Computed values

r²SCAN predicts that Al4GaZn [No. 11] has a bulk elastic modulus of 85 GPa.
r²SCAN predicts that barium zirconium sulfide [No. 63] has a bulk elastic modulus of 67 GPa.
r²SCAN+rVV10 gives Mo3VSb4O4F36 [No. 1] a bulk elastic modulus of 18 GPa.
r²SCAN predicts that Nb2Mo2C3 [C2/m] has a bulk elastic modulus of 228 GPa.
r²SCAN predicts that Zn3AuRhNiZr3 [No. 174] has a bulk elastic modulus of 143 GPa.
r²SCAN predicts that PbCu4As3O12 [No. 2] has a bulk elastic modulus of 81 GPa.
MACE-MPA-0 (machine-learned potential) predicts that Co5Zr4Sc [No. 123] has a bulk elastic modulus of 124 GPa.
r²SCAN predicts that Nb3Y2Si4 [No. 92] has a bulk elastic modulus of 146 GPa.
r²SCAN gives potassium magnesium carbonate [No. 166] a bulk elastic modulus of 64 GPa. In the lab, it shows a bulk modulus of 57 GPa (single crystal, synchrotron single-crystal XRD in a diamond-anvil cell).
r²SCAN+rVV10 predicts that La6SiAs2Te3 [C2/m] has a bulk elastic modulus of 64 GPa.
r²SCAN predicts that Ga3PtY2 [No. 8] has a bulk elastic modulus of 98 GPa.
r²SCAN predicts that NaScSi2O6 [C2/c] has a bulk elastic modulus of 112 GPa.
PBEsol predicts that anti-Ruddlesden–Popper Ca4As2O has a bulk elastic modulus of 62 GPa.
MACE-MPA-0 (machine-learned potential) predicts that Cu2SrS4 [No. 88] has a bulk elastic modulus of 58 GPa.
SevenNet-l3i5 (machine-learned potential) gives NdNaO2 [No. 166] a bulk elastic modulus of 73 GPa.
r²SCAN predicts that Al4Rh3Co [No. 123] has a bulk elastic modulus of 206 GPa.